Computed values

1. Np<sub>2</sub>AuI<sub>8</sub> (No. 2): r2SCAN+rVV10 net magnetization 0.18 T, spin polarization P at the Fermi energy 100 %
2. α-sodium iridate: optB88-vdW volume 11 Å³/atom
3. Cu<sub>2</sub>NaKSe<sub>2</sub> (No. 164): MACE-MPA-0 (machine-learned potential) volume 23 Å³/atom
4. GaFeAg<sub>2</sub>O<sub>4</sub> (No. 164): r2SCAN+U and HSE06 ε<sub>inf</sub> 5.60, ionic dielectric constant 6.17, refr. index 2.37, birefringence Δn 0.118, reflectance R (hν < E<sub>g</sub>) 0.165, electronic polarisability 14.1 Å³ per formula unit
5. InB<sub>3</sub>N<sub>4</sub> (No. 215): DFT (PBEsol) average κ<sub>L</sub> at 300 K 15.93 W/(m K), directionally averaged lattice thermal conductivity at 300 K without isotope scattering 16.08 W/(m K), average high-frequency dielectric constant 5.660, directionally averaged long-wavelength refractive index 2.379, birefringence (n<sub>e</sub> − n<sub>o</sub>) 0.000
6. Al<sub>6</sub>IrRh<sub>5</sub> (No. 65): r2SCAN meta-GGA 400–700 nm absorption cross section per volume of a sphere in water in the small-particle limit 17 μm²/μm³, 700–1350 nm absorption cross section per volume of a sphere in water in the small-particle limit 7.2 μm²/μm³
7. Ca<sub>5</sub>P<sub>3</sub>O<sub>12</sub> (No. 176): r2SCAN meta-GGA modulus of rigidity 40 GPa, Young modulus 101 GPa
8. clausthalite (lead(II) selenide): r2SCAN meta-GGA volume 29 Å³/atom; vs expt.: volume = 28.71 Å³/atom (diffraction)
9. NpCoF<sub>6</sub> (No. 12): r2SCAN+U splitting between the top valence band and the next same-spin band 0.00 eV
10. Heusler InAg<sub>2</sub>Nd: r2SCAN meta-GGA optical reflectivity R at 450 nm 47 %, optical reflectivity R at 550 nm 57 %, optical reflectivity R at 633 nm 55 %, optical reflectivity R at 650 nm 54 %
11. sodium orthostannate (No. 2): PBE0 heat of formation -1.6 eV atom⁻¹
12. Ti4Ta2Sn3C3 (C2/c): r2SCAN meta-GGA ⟨V<sub>Bader</sub>⟩(Ti) 9.8 Å^3, ⟨V<sub>Bader</sub>⟩(Ta) 14.3 Å^3, ⟨V<sub>Bader</sub>⟩(Sn) 24.7 Å^3, ⟨V<sub>Bader</sub>⟩(C) 12.9 Å^3